Simulation summary

r2SCAN run on monoclinic SnCaSr2Te2Se2 (P2/m) finished: ΔEf = -1.6 eV/atom
r2SCAN+rVV10 run on C10H6O6 (C2/c) finished: ΔEf = -0.5 eV/atom
r2SCAN run on monoclinic CoRbC4O4 (C2/c) finished: ΔEf = -0.9 eV/atom
r2SCAN+U run on Ba2CoRhO6 (I4/mmm) finished: ΔEf = -1.9 eV/atom
PET-OMat-S (machine-learned potential) run on rhombohedral SrAg4As2 (R-3m) finished: ΔEf = -0.3 eV/atom
r2SCAN run on cubic AlGaMg (F-43m) finished: ΔEf = -0.1 eV/atom
BEEF-vdW, with its ensemble's spread run on Co3S4 (Fd-3m) finished: ΔEf = -0.4 eV/atom [expt.: formation enthalpy -359.2 kJ/mol (298 K)]
r2SCAN run on orthorhombic GaMnV6 (Amm2) finished: ΔEf = -0.1 eV/atom
r2SCAN+D3 run on rutile-type RuO2 finished: ΔEf = -1.2 eV/atom [expt.: formation enthalpy -72.8 kcal/mol, or -1.05 eV/atom (298 K)]
r2SCAN run on monoclinic InTl2Fr (P2_1/m) finished: ΔEf = -0.1 eV/atom
r2SCAN run on tetragonal Pd2La2Sb (P4/mbm) finished: ΔEf = -1.1 eV/atom
r2SCAN+U+rVV10 run on triclinic GaCoBrCl4 (P-1) finished: ΔEf = -1.1 eV/atom
r2SCAN+rVV10 run on rhombohedral Cu2CsSbCl6 (R-3) finished: ΔEf = -1.1 eV/atom
r2SCAN run on rhombohedral AlCuNiY (R3m) finished: ΔEf = -0.5 eV/atom
r2SCAN run on orthorhombic BeLa2SrO5 (Pna2_1) finished: ΔEf = -3.4 eV/atom
PET-OMATPES (a learned potential that was trained on r2SCAN), at its own relaxed structure and not DFT's run on rock-salt AgBr (Fm-3m) finished: ΔEf = -0.5 eV/atom [expt.: formation enthalpy -100.37 kJ/mol (298 K)]
r2SCAN run on tetragonal Sc5SiS4 (I4/m) finished: ΔEf = -1.9 eV/atom
r2SCAN+rVV10 run on triclinic Ga2Mn (P-1) finished: ΔEf = -0.1 eV/atom
r2SCAN run on monoclinic Ni3P2O8 (P2_1/c) finished: ΔEf = -1.9 eV/atom
PBEsol run on TiNi4 (R-3m) finished: ΔEf = 0.0 eV/atom
r2SCAN+rVV10 run on RhZnSb (F-43m) finished: ΔEf = -0.3 eV/atom
r2SCAN run on tetragonal Nb2N (I4_1/amd) finished: ΔEf = -1.0 eV/atom [expt.: Nb2N (β, hexagonal, L'3 type, P63/mmc): formation enthalpy -61.1 kcal/mol (298 K)]
rMS-RPBEl run on orthorhombic Zr3LuN4 (Cmmm) (remark: doubtful: it includes the strain energy of another functional's geometry) finished: ΔEf = -1.6 eV/atom
MACE-MPA-0 (machine-learned potential) run on trigonal Al3NPAs (P3m1) finished: ΔEf = -0.6 eV/atom
r2SCAN run on rhombohedral In2Zr5C3 (R-3m) finished: ΔEf = -0.9 eV/atom
r2SCAN run on rhombohedral ScLaO3 (R-3c) finished: ΔEf = -3.8 eV/atom
r2SCAN run on monoclinic TiPaKO5 (C2/c) finished: ΔEf = -3.3 eV/atom
r2SCAN+rVV10 run on orthorhombic K2RbBr3 (Immm) finished: ΔEf = -2.0 eV/atom
r2SCAN+rVV10 run on YTe2 (P4/nmm) finished: ΔEf = -1.4 eV/atom
r2SCAN run on tetragonal SnAuCu2Se4 (I-42m) finished: ΔEf = -0.2 eV/atom
MS0 run on monoclinic Cu2GeS3 (remark: doubtful: it includes the strain energy of another functional's geometry) finished: ΔEf = -0.3 eV/atom [expt.: formation enthalpy -0.3691 eV/atom (298 K, EMF with Cu4RbCl3I2 solid electrolyte)]
r2SCAN run on NaB3S5 (P1) finished: ΔEf = -0.7 eV/atom